First-principles data

Within r2SCAN+U, Cl6 F1 Li4 Mn1 in I-4m2 is found to have an electron band mass of 1.20 m0.
Within HSE, Cs1 Nb1 Np1 O6 in Imma is found to have a theoretical Eg^dir of 3.25 eV.
Within r²SCAN, Ru4 Sc3 V1 in P4/mmm is found to have a Re(ε) at 633 nm of 3.4 and an ε2 at 633 nm of 25.
Cu2 Ge1 S4 Sr1 in I-42m was studied in HSE, where its cell volume per atom equals 20.6 Å^3/atom. Measurements on Cu2 Ge1 S4 Sr1 (P32) find a volume of 20.81 Å³/atom (diffraction).
Ge1 S7 Se1 Sn3 in P3m1 was studied in r2SCAN+rVV10, where its electron band mass equals 0.56 m0.
Within WC, Al1 Au1 Ba2 in P3m1 (on the lattice of Ba2MgAu) is found to have an electronic density of states near the Fermi level (within about 0.2 eV) of 1.050 states/eV per atom and an average Fermi velocity of 2.768 10⁵ m/s.
Within r2SCAN+U, Li1 Ni1 O6 Pb2 in P1 is found to have a me* (DOS) of 0.33 m0, an effective DOS Nc (T = 300 K) of 4.7e+18 per cm³, a gap to the next-higher conduction band in the same spin channel of 0.68 eV, an energy offset to the CBM of the other spin channel of 0.01 eV, a mh of 2.4 m0 and a hole density-of-states effective mass of 2.1 m0.
Within r²SCAN, Ge1 Sc4 Te4 in C2/m is found to have a ΔHf of -1.35 eV/atom.
BaRu2P2 in I4/mmm was studied in r²SCAN, where its transition temperature Tc calculated with μ* set to 0.10 equals 0.00 K and its transition temperature Tc calculated with μ* set to 0.16 equals 0.00 K.
Within r2SCAN+U, LuNi2O4 in Fd-3m is found to have a μ_Ni of 1.49 μ_B and a μ_O of -0.03 μ_B.
Ba1 Cu2 In1 S1 Se3 in Cm was studied in MACE-MPA-0 (machine-learned potential), where its maximum phonon frequency at Γ (simulation cell) equals 287.1 cm⁻¹ and its energy relative to the composition-weighted average of BaCu2InS4 and BaCu2InSe4 in their I-42m forms equals -1.772 meV/atom.
A substitutionally disordered alloy of GaP0.893As0.107 in P63mc was studied in HSE, where its theoretical band gap equals 2.08 eV.
Within TM, Fe2 Mn1 in P-3m1 is found to have a cell volume per atom of 10.9 Å^3/atom.
Ba2SrTaO6 in C2/m was studied in r²SCAN, where its saturation magnetic polarisation Js equals 0.071 T and its spin polarization ratio at the Fermi level equals -100 %.
As1 Ga1 Ge1 Se1 in P3m1 was studied in r2SCAN with spin–orbit coupling (remark: The undoped crystal's own electrons and holes change the coefficient by 10 μV/K or more up to 10¹⁸ per cm³ at 900 K, and the second set's often at heavier doping and lower temperature too. Those values hang on the gap, and on giving electrons and holes the same relaxation time. r2SCAN usually makes a gap too narrow. HSE06 gives these bands a gap of 1.10 eV), where its Sa (undoped, 600 K) equals -552 μV K⁻¹, its Sa (undoped, 900 K) equals -406 μV K⁻¹, its intrinsic c-axis thermopower at 600 K equals 335 μV K⁻¹ and its intrinsic c-axis thermopower at 900 K equals 242 μV K⁻¹.
Within r²SCAN, Hf2FePtSb2 in I-42d is found to have a longitudinal piezoelectric e constant maximised over direction of 0.41 C/m², a maximum longitudinal piezoelectric strain coefficient of 2.8 pC/N, a highest shear-mode piezoelectric charge coefficient of 7.4 pC/N, an unsigned hydrostatic piezo coefficient dh of 0.0 pC/N, a maximum longitudinal piezoelectric voltage coefficient g33* of 12.1 mV m/N and a maximum thickness-mode electromechanical coupling coefficient k_t² of 0.3 %.